{"compound": "U3TiGe5(11-20) surface", "space_group": "#193", "method": "r²SCAN", "workfunction [eV]": 3.37}
{"compound": "Ca4Ir(001) surface", "space_group": "#141", "system": "2 Ca termination above Ir", "method": "r²SCAN", "workfunction [eV]": 2.77}
{"compound": "Y7Au2Te2", "space_group": "Imm2", "system": "(010) surface, ending in half a plane of YTe2 over Y", "method": "r²SCAN", "workfunction [eV]": 3.52}
{"compound": "bct Sn", "space_group": "I4/mmm", "system": "(001) surface, 21.9 Å film", "method": "HSE", "workfunction [eV]": 4.03, "experiment": "Sn (I41/amd): work function 4.42 eV"}
{"compound": "YGa3Al2(11-20) surface", "space_group": "#164", "system": "9.0 Å film", "method": "HSE", "workfunction [eV]": 3.87}
{"compound": "Sc4AsS3", "space_group": "I4/mmm", "system": "(100) surface, ending in Sc4AsS3 over Sc4AsS3", "method": "r²SCAN", "workfunction [eV]": 2.95}
{"compound": "NbMoAs2S4(001) surface", "space_group": "#2", "method": "r²SCAN", "workfunction [eV]": 6.17}
{"compound": "Sc4RhPd2Ag", "space_group": "R-3m", "system": "(10-10) surface, 4.0 Å film", "method": "HSE", "workfunction [eV]": 3.16}
{"compound": "Sb17S27(010) surface", "space_group": "#1", "system": "Sb termination above S and S", "method": "r²SCAN+rVV10", "workfunction [eV]": 4.93}
{"compound": "YMn2B6(121) surface", "space_group": "#71", "method": "r²SCAN", "workfunction [eV]": 4.28}
{"compound": "Sc4Pd3Cu(001) surface", "space_group": "#123", "system": "Cu termination above Sc", "method": "r²SCAN", "workfunction [eV]": 4.34}
{"compound": "La2MgNi2", "space_group": "P4/mbm", "system": "(110) surface, ending in half a plane of Mg over La", "method": "r²SCAN", "workfunction [eV]": 3.00}
{"compound": "LaNiSn2(001) surface", "space_group": "#63", "system": "no spin", "method": "r²SCAN", "workfunction [eV]": 3.99}
{"compound": "Sc2Zr3Te6(11-20) surface", "space_group": "#162", "method": "r²SCAN+rVV10", "workfunction [eV]": 4.15}
{"compound": "Ga2Sb2S(10-17) surface", "space_group": "#166", "method": "r²SCAN+rVV10", "workfunction [eV]": 5.43}
{"compound": "Y8Si11(001) surface", "space_group": "#44", "system": "2 Y termination above 2 Si and Si", "method": "r²SCAN", "workfunction [eV]": 2.43}